Calculated properties

formula; symmetry; case; functional; result; measured
CN2NbTa2; P-6m2, no. 187; -; PBEsol; ΔE_f -1.01 eV per atom; -
fluorite-type H2Nb; -; -; PBEsol; "cell parameter a 4.518 Å; volumetric mass density 6.836 g cm⁻³; mean nearest-neighbour distance 1.956 Å"; a = 4.563 Å (fluorite type)
O2Ti; Pnma, no. 62; -; HSE03; calculated direct gap E_g,dir 4.584 eV; O2Ti (anatase, I41/amd): smallest direct gap = 3.5 eV
ScMoZn4; F-43m; -; r²SCAN; "maximum atomic magnetic moment μ_max 1.75 Bohr magnetons; J_s 0.32 T; magnitude of the spin polarisation of the Fermi-level density of states 66 %; FM stabilisation energy against the most favourable competing order 5 meV per magnetic atom"; -
M-Nb2O5; I4/mmm, no. 139; -; r²SCAN; "volumetric mass density 4.44 g cm⁻³; formation energy ΔE_cp relative to the most competing phases 16 meV/atom; crystal binding energy relative to isolated atoms 6.74 eV per atom"; "density = 4.4 g/cm³ (M, X-ray density); Nb2O5 (phase not stated): cohesive energy = 6.79 eV per atom"
H2P2Sc2Zr; R-3m, no. 166; -; linear response in PBEsol; electron-phonon coupling parameter λ_el-ph 0.19; -
NaTl-type AlLi; -; pressure: 5 GPa; PBEsol; bulk resistivity at room temperature 31.8 uOhm cm; AlLi (Fd-3m) at ambient pressure: resistivity = 21 μΩ cm (295 K)
LiGaAl; Cmmm; -; r²SCAN; "width of the hyperbolic energy window 0.00 eV; chroma √(a*² + b*²) 3; lightness index L* 88; a* 0.00; CIELAB b* -3; lowest of the three principal plasma energies 7.45 eV"; -